Computed values

At the r2SCAN+U+rVV10 shifted to the HSE06 gap level, VCuK$_2$Cl$_6$ (space group C2) shows a computed E$_{onset}$ − E$_g$ of 0.03 eV, an E$_{onset}$ (direct absorption, α = 10/μm) of 2.01 eV and an ideal solar cell efficiency η (thickness L = 0.5 μm, direct absorption) of 21.4 %.
At the r2SCAN meta-GGA level, NaCl-type SnS shows a shear modulus of 33.4 GPa, an elastic modulus (E) of 84.2 GPa, a ν of 0.26, a mass per unit volume of 5.10 g/cm3, a K of 58.5 GPa and a universal anisotropic index of 1.6. As measured, SnS (Pnma) has a shear modulus of 14.5 GPa (ultrasonic pulse echo), a Young's modulus of 39.6 GPa (ultrasonic pulse echo) and a Poisson's ratio of 0.251 (polycrystal, 97% dense, ultrasonic longitudinal and transverse speeds). As measured, SnS (gamma) has a bulk modulus of 86 GPa. As measured, SnS (herzenbergite, Pnma) has a density of 5.2 g/cm³ (from X-ray cell).
At the r2SCAN meta-GGA level, Zr2VB4 (space group Immm) (+1.2% biaxial strain in the (001) plane) shows a maximum first-shell B–neighbour separation r$_{max}$ of 1.793 Å and an out-of-plane strain normal to (001) of -0.946 %.
At the r2SCAN meta-GGA level, a (10$\bar{1}$1)-oriented surface of VLaGe$_3$ (space group P6$_3$/mmc) (top layer half a plane of Ge, then Ge) shows a work function φ of 4.2 eV.
According to r2SCAN+rVV10, RuRbCs$_2$Cl$_6$ (space group Fm$\bar{3}$m) has a valence-band effective DOS at 300 K of 4e+20 per cm³, an energy separation to the next valence band of the same spin of 0.00 eV and an absolute VBM↑–VBM↓ separation of 0.36 eV.
According to SevenNet-0 (machine-learned potential), Al$_4$RhNbTi$_2$ (space group Pmmm) has an E$_f$ of -0.6 eV atom⁻¹.
According to r2SCAN meta-GGA, GaMg$_2$SrSi (space group I4mm) has an unscreened intraband plasma energy of 4.07 eV, a smallest eigenvalue of the unscreened plasma frequency tensor of 3.02 eV, a lowest bulk plasmon energy of 12.50 eV, a solar absorptance at zero transmittance of 49 %, a fraction of daylight transmitted by a 10-nm-thick film of 26 % and an energy width ΔE of the hyperbolic window of 0.36 eV.
At the r2SCAN+U level, CrGaCdO$_4$ (space group Imma) shows a mean Cd Bader volume of 16.2 Å³, a mean Ga Bader volume of 7.3 Å³, a mean Cr Bader volume of 8.0 Å³ and a mean O Bader volume of 12.1 Å³.